MnAl2 (P4/mmm, no. 123), in the MnGa2 lattice / PBEsol+DMFT / electronic heat capacity coefficient γ: 18.990 mJ/(mol K²)
La2Rh2AsPO2 (P4mm) / r²SCAN / energy above hull: 0.0 meV/atom / cohesive energy: 6.06 eV/atom / states at Fermi level: 0.36 per eV per atom / unenhanced Sommerfeld coefficient: 6.80 mJ/(mol K²) / density: 7.22 g/cm³
YPd2In (Fm-3m) / r²SCAN / energy above hull: 10 meV/atom / cohesive energy: 4.55 eV/atom / states at Fermi level: 0.48 per eV per atom / unenhanced Sommerfeld coefficient: 4.52 mJ/(mol K²) / density: 8.99 g/cm³
KSmSe2 (R-3m, no. 166) / r2SCAN+rVV10 / isochoric heat capacity (50 K): 41.2 J/(mol K) / isochoric heat capacity (100 K): 76.8 J/(mol K) / isochoric heat capacity (200 K): 93.2 J/(mol K) / isochoric heat capacity (298 K): 96.8 J/(mol K) / isochoric heat capacity (600 K): 98.8 J/(mol K) / isochoric heat capacity (1000 K): 99.6 J/(mol K)
LaAu4Zn2 (I4/mmm, no. 139) / r²SCAN / energy above hull: 0.0 meV/atom / cohesive energy: 3.51 eV/atom / states at Fermi level: 0.41 per eV per atom / unenhanced Sommerfeld coefficient: 6.72 mJ/(mol K²) / density: 13.19 g/cm³ / formation energy with spin-orbit coupling: -0.584 eV/atom
Ti3Zn3N (Fd-3m, no. 227) / r²SCAN / isochoric heat capacity (50 K): 25.9 J/(mol K) / isochoric heat capacity (100 K): 81.2 J/(mol K) / isochoric heat capacity (200 K): 134.4 J/(mol K) / isochoric heat capacity (298 K): 153.3 J/(mol K) / isochoric heat capacity (600 K): 168.7 J/(mol K) / isochoric heat capacity (1000 K): 172.2 J/(mol K)
Sc5Te3 (P63/mcm) / r²SCAN / isochoric heat capacity (50 K): 60.8 J/(mol K) / isochoric heat capacity (100 K): 132.8 J/(mol K) / isochoric heat capacity (200 K): 177.6 J/(mol K) / isochoric heat capacity (298 K): 189.6 J/(mol K) / isochoric heat capacity (600 K): 196.8 J/(mol K) / isochoric heat capacity (1000 K): 198.4 J/(mol K)
Mg6Ni2Ag (C2/m) / PBEsol+DMFT / electronic heat capacity coefficient γ: 10.656 mJ/(mol K²)
InGaCrF6 (C2) / r2SCAN+U / isochoric heat capacity (50 K): 58.5 J/(mol K) / isochoric heat capacity (100 K): 107.1 J/(mol K) / isochoric heat capacity (200 K): 167.4 J/(mol K) / isochoric heat capacity (298 K): 193.5 J/(mol K) / isochoric heat capacity (600 K): 216.0 J/(mol K) / isochoric heat capacity (1000 K): 221.4 J/(mol K)
Ti2InGa (P4/mmm), (110) surface, 4.1 Å film / PBEsol+DMFT / electronic heat capacity coefficient γ: 79.04 mJ/(mol K²)
Ti4AlGaO2 (P-6m2, no. 187), superlattice, 1/1 stacking / PBEsol+DMFT / electronic heat capacity coefficient γ: 15.232 mJ/(mol K²)
copper germanium sulphide (Cu2GeS3) (Cmc21, no. 36) / r²SCAN / vibrational entropy (50 K): 19.8 J/(mol K) / vibrational entropy (100 K): 60.0 J/(mol K) / vibrational entropy (200 K): 130.8 J/(mol K) / vibrational entropy (298 K): 182.4 J/(mol K) / vibrational entropy (600 K): 281.4 J/(mol K) / vibrational entropy (1000 K): 356.4 J/(mol K) [observed: Cu2GeS3 (Cc): standard entropy = 190.3 J/(mol K) (298 K, EMF with Cu4RbCl3I2 solid electrolyte)]
Tl3Fe2Cl8 (P-1, no. 2) / r2SCAN+U+rVV10 / energy above hull: 58 meV/atom / states at Fermi level: 0.70 per eV per atom / unenhanced Sommerfeld coefficient: 21.3 mJ/(mol K²) / density: 4.53 g/cm³ / formation energy with spin-orbit coupling: -1.072 eV/atom
ScHfRhCu (F-43m, no. 216) / r²SCAN / energy above hull: 50 meV/atom / cohesive energy: 5.51 eV/atom / states at Fermi level: 0.64 per eV per atom / unenhanced Sommerfeld coefficient: 6.08 mJ/(mol K²) / density: 9.57 g/cm³ / formation energy with spin-orbit coupling: -0.578 eV/atom
La2C2Te (C2/c, no. 15) / r²SCAN / energy above hull: 15 meV/atom / cohesive energy: 6.06 eV/atom / states at Fermi level: 0.17 per eV per atom / unenhanced Sommerfeld coefficient: 2.00 mJ/(mol K²) / density: 5.94 g/cm³ / formation energy with spin-orbit coupling: -0.985 eV/atom
Rh2MnAl (Fm-3m, no. 225) / r²SCAN / energy above hull: 0.0 meV/atom / cohesive energy: 5.27 eV/atom / states at Fermi level: 0.47 per eV per atom / unenhanced Sommerfeld coefficient: 4.40 mJ/(mol K²) / density: 8.79 g/cm³